{"formula": "Rb2CaCl2Br2", "sg": "I4/mmm", "xc": "r2SCAN meta-GGA", "remark": "doubtful", "hole mass (harmonic mean over directions) [m_e]": 2.294}
{"formula": "MgRuCoGe", "sg": "F-43m, no. 216", "case": "(110) slab, 6.3 Å slab", "xc": "r2SCAN meta-GGA", "computed band gap [eV]": 0.00}
{"formula": "Sn", "sg": "Cmcm", "xc": "GFN1-xTB (tight binding)", "volume [Å³ per atom]": 37.2, "experimental value": "Sn (I41/amd): volume = 27.06 Å³/atom (298 K, diffraction)"}
{"formula": "FeGeS2", "sg": "P21/m", "xc": "r²SCAN+rVV10", "density [g/cm³]": 4.05, "energy above competing phases [meV/atom]": 105, "cohesive energy [eV/atom]": 4.11}
{"formula": "ZrNb2C3", "sg": "P-3m1, no. 164", "case": "double counting: fixed, bands: r2scan, kelvin: 600", "xc": "r²SCAN+DMFT at 600 K with a fixed double counting", "magnetic ions' share of the states at the poorer edge of the gap by DMFT, taken as 0 if there is no gap or a wide band sets it [%]": 0.00}
{"formula": "BaZnSi", "sg": "P6_3/mmc, no. 194", "case": "positive charge carriers (holes)", "xc": "r²SCAN + SOC", "remark": "The undoped crystal's own electrons and holes change the coefficient by 10 μV/K or more up to 10²¹ per cm³ at 300 K, up to 10²¹ at 600 K and up to 10²¹ at 900 K, and the second set's often at heavier doping and lower temperature too. Those values, of which some even have their sign reversed, hang on the overlap, and on giving electrons and holes the same relaxation time. r2SCAN can close a real gap. HSE06 gives these bands no gap", "highest power factor over relaxation time (600 K) [×10¹⁰ W/(m K² s)]": 1.1, "highest power factor over relaxation time (900 K) [×10¹⁰ W/(m K² s)]": 3.9}
{"formula": "CaCuN", "sg": "P4_2/mmc, no. 131", "xc": "r²SCAN + SOC", "remark": "The undoped crystal's own electrons and holes change the coefficient by 10 μV/K or more up to 10¹⁹ per cm³ at 600 K and up to 10²⁰ at 900 K, and the second set's often at heavier doping and lower temperature too. Those values, of which some even have their sign reversed, hang on the gap, and on giving electrons and holes the same relaxation time. r2SCAN usually makes a gap too narrow. HSE06 gives these bands a gap of 1.36 eV", "undoped Seebeck coefficient (300 K) [μV/K]": -540, "undoped Seebeck coefficient (600 K) [μV/K]": -274, "undoped Seebeck coefficient (900 K) [μV/K]": -185}
{"formula": "Ba2Ir3O10", "sg": "C2/m, no. 12", "case": "(20-1) slab, top layer O, then Ir", "xc": "r2SCAN meta-GGA", "work function [eV]": 6.11}
{"formula": "GeB2O3F2", "sg": "P31m, no. 157", "xc": "r²SCAN+rVV10", "volume [Å³ per atom]": 9.6}
{"formula": "La3Zn2Ga2", "sg": "C2/m, no. 12", "xc": "HSE06 hybrid DFT", "computed band gap [eV]": 0.00}
{"formula": "Cr3Rh4Ge", "sg": "I4/mmm, no. 139", "xc": "r2SCAN meta-GGA", "plasma frequency [eV]": 3.26, "rms Fermi velocity [×10⁵ m/s]": 2.79, "resistivity times mean free path [×10⁻¹⁶ Ω m²]": 14.5, "lowest plasma frequency [eV]": 2.56, "highest plasma frequency [eV]": 3.55, "resistivity times mean free path along best axis [×10⁻¹⁶ Ω m²]": 12.2}
{"formula": "CaIn2Te4", "sg": "I422, no. 97", "xc": "r²SCAN+rVV10 shifted to the HSE06 gap", "computed onset above band gap [eV]": 0.79, "onset of direct absorption at 10 per μm [eV]": 2.47, "direct absorption at 589 nm [per μm]": 0.76, "efficiency of an ideal solar cell 0.5 μm thick by direct absorption [%]": 12.5}